Calculated properties

[HSE06] luzonite-type In0.75Ga0.25As (space group #215): calculated VBM–CBM gap = 0.58 eV; vs lab value: In0.75Ga0.25As (alloy, F-43m): band gap = 0.57 eV (12 K, band-to-band photoluminescence peak)
[v2-sregTM] HfVCSi (space group Pmn21): calculated VBM–CBM gap = 0.00 eV